DFT results

## Fm-3m Al(100) on 4H SiC(10-10)
r2SCAN+rVV10 results
smallest cross-interface atomic separation: 1.96 Å
dipole-induced potential shift at the interface: -0.367 eV

## triclinic Au₄Se₄Br₃Cl (P1)
rVV10 results
S-wave velocity of the polycrystalline material: 1.183 km/s
elastic Debye temperature θD: 129.8 K

## L12 Pt3In (Pm-3m), (110) surface
r²SCAN results
electron work function: 4.71 eV

## monoclinic CaMg₂Ga₂N₄ (Cm), 600 K
r²SCAN results
κ_lat: 4.8 W/m-K
isotope-pure lattice thermal conductivity (LTC): 4.8 W/m-K
κ_lat (grain size 100 nm): 3.8 W/m-K
lattice heat diffusivity: 1.6 mm²/s
volumetric heat capacity at constant volume: 3.07 MJ/(m³ K)
heat-capacity-weighted relative anharmonic linewidth (% of phonon frequency): 3.1

## amorphous Sc0.9Sn0.1O1.55 on monolayer WS2
dielectric-dependent PBE0 results
remark: a learned potential made the glass; this method failed its lab check
theoretical dielectric film band gap (Eg): 5.416 eV

## triclinic C₁₈H₁₁BrCl₂N₂O (P1̄)
r2SCAN+rVV10 results
CBM effective mass: 3.60 m0

## tetragonal Sr₅Bi₃F (I4/mcm)
r2SCAN with spin–orbit coupling results
remark: The undoped crystal's own electrons and holes change the coefficient by 10 μV/K or more up to 10¹⁸ per cm³ at 300 K, up to 10¹⁹ at 600 K and up to 10¹⁹ at 900 K, and the second set's often at heavier doping and lower temperature too. Those values hang on the gap, and on giving electrons and holes the same relaxation time. r2SCAN usually makes a gap too narrow. HSE06 gives these bands a gap of 0.01 eV
300 K thermoelectric power (TEP) without doping: -11 μV K⁻¹
600 K thermoelectric power (TEP) without doping: 12 μV K⁻¹
900 K thermoelectric power (TEP) without doping: 24 μV K⁻¹

## monoclinic Al₅N₂Sb₂P (Cm)
HISS results
theoretical bandgap energy: 0.00 eV

## Y₃Si₅ on a Si(100) substrate, with Te segregation
r2SCAN with HSE06 band edges results
remark: this method failed its lab check
electron Schottky barrier: 0.77 eV
hole Schottky barrier: 0.35 eV

## tetragonal NiAlNO (P4/nmm), (100) facet, 5.3 Å thin film
HSE results
remark: doubtful
theoretical bandgap energy: 1.51 eV

## hexagonal BaHgO₂ (P6₃/mmc)
PET-OMAD-S (machine-learned potential) results
average κL at 300 K: 6.603 W/m-K
lattice thermal conductivity perpendicular to the c axis at 300 K: 5.398 W/m-K
κph ∥ c at 300 K: 9.015 W/m-K
isotropic average of the lattice thermal conductivity tensor at 300 K in the absence of isotopic disorder: 6.639 W/m-K

## alpha-MnAs (P63/mmc)
r²SCAN results
unscreened Drude plasma energy: 5.16 eV
unscreened plasma energy (minimum over polarisation directions): 4.97 eV
ħω of the lowest plasmon: 18.78 eV
−Re(ε)/Im(ε) at a wavelength of 633 nm: 0.46
solar-weighted absorptance of an optically thick sample: 38 %
T_lum (film thickness 10 nm): 36 %
experimental value: plasma energy 3.03 eV (polycrystal, optical measurement)

## Ta2AuC (R-3m)
r²SCAN results
abs. cross section per particle volume (small sphere in water, 400–700 nm): 14 μm²/μm³
abs. cross section per particle volume (small sphere in water, 700–1350 nm): 5.3 μm²/μm³

## InN(112̄0) on an InGaP₂(100) [zincblende (110)] substrate
r2SCAN+rVV10 results
ideal work of separation: 1.44 J m-2
smallest cross-interface atomic separation: 1.73 Å
dipole-induced potential shift at the interface: -0.391 eV

## BaPdCuSn2 (P4/nmm)
r²SCAN results
5d-projected local density of states at the Fermi level per eV per barium atom: 0.56
4d-projected local density of states at the Fermi level per eV per palladium atom: 0.26
3d-projected local density of states at the Fermi level per eV per copper atom: 0.13
5s-projected local density of states at the Fermi level per eV per tin atom: 0.048
5p-projected local density of states at the Fermi level per eV per tin atom: 0.62

## CaP2O6 (C2/m)
PET-MAD-S 1.6 (machine-learned potential) results
lowest ω_opt(Γ) (< 0 if imaginary): -525.7 cm⁻¹

## orthorhombic Mn₃NiSb₃ (Pnma), (110) facet
r²SCAN results
surface energy γ: 0.56 J m-2

## triclinic C₁₂H₃₆Br₈N₆O₂Pd₃ (P1̄)
r2SCAN+rVV10 shifted to the HSE06 gap results
long-wavelength limit of the optical refractive index n∞: 1.83
electronic dielectric constant: 3.36
index of refraction n for 589 nm light: 1.89
Δn (long-wavelength limit): 0.089
birefringence at 589 nm: 0.114
νd: 18

## orthorhombic Sc₂RhCu (Pmma)
r²SCAN results
elastic stiffness C44: 47.8 GPa
elastic stiffness C55: 57.1 GPa
elastic stiffness C66: 52.6 GPa

## orthorhombic AlGaTe₃ (Imm2), (1,1) superlattice
TPSS results
hole effective mass (harmonic mean over directions): 0.349 m0
median optical excitation energy: 4.463 eV

## tetragonal Rb₄NaNp₃O₁₂ (I4/mmm)
r2SCAN+U results
modulus of the sodium nuclear quadrupole coupling e²Qq/h: 0.203 MHz
highest Na NQR frequency: 0.102 MHz

## tetragonal Y₂MgSn₉ (P4/mmm)
r²SCAN results
ρλ along the worst axis: 15.7 ×10⁻¹⁶ Ω m²

## trigonal Fe₄Ti₂O₉ (P3̄), (101̄3) facet
r²SCAN results
electron work function: 4.90 eV

## orthorhombic ZrNb₃Si₂ (Fmm2)
MACE-MPA-0 (machine-learned potential) results
ΔHf: -0.65 eV/atom

## cubic BaPdP (P2₁3), B replacing P, 1/16 substitution
GGA-PBEsol results
electronic density of states near the Fermi level (within about 0.4 eV): 0.418 states/eV per atom

## tetragonal MgNi₂Al (P4/mmm)
r²SCAN results
elastic stiffness C11: 161 GPa
elastic stiffness C12: 108 GPa
elastic stiffness C13: 112 GPa
elastic stiffness C33: 139 GPa
elastic stiffness C44: 103 GPa
elastic stiffness C66: 96.0 GPa

## hexagonal TmMn₂ (P6₃/mmc)
r²SCAN results
mean Tm Bader volume: 17.4 Å3
mean Mn Bader volume: 20.1 Å3

## LaHf2N3 (P-3m1)
r²SCAN results
lightness in the CIE L*a*b* color space: 79
colour parameter a*: 1
b*: 65
chroma in the CIE L*a*b* colour space: 65

## Sr2Ca4Sb3F2 (I4/mmm)
r2SCAN+rVV10 results
optical dielectric constant (real part, 633 nm): 6.5
Im(ε) at 633 nm: 1.2

## La3SbS2 (Immm)
r2SCAN+rVV10 results
DOS at the Fermi level (SOC included): 0.47 per eV per atom

## tetragonal ordered Sr₀.₅Ca₀.₅O (I4₁/amd), Ca monovacancy
r2SCAN with HSE06 band edges results
zero-phonon line energy E_ZPL for capture of an electron by the defect with charge -1: 3.70 eV
relaxation energy for electron capture in charge state -1: 0.91 eV
⟨ħω⟩ (e⁻ capture, initial q = -1): 43 meV
lower limit of the Huang-Rhys parameter for electron capture at q = -1: 21.2
classical electron capture barrier for charge state -1: 2.13 eV
free-to-bound emission peak (radiative electron capture, initial q = -1): 2.79 eV

## triclinic NiGaO₃ (P1̄)
r2SCAN+U results
one-dimensional r.m.s. amplitude of vibration of nickel atoms at 298 K: 0.055 Å
one-dimensional r.m.s. amplitude of vibration of gallium atoms at 298 K: 0.061 Å
one-dimensional r.m.s. amplitude of vibration of oxygen atoms at 298 K: 0.067 Å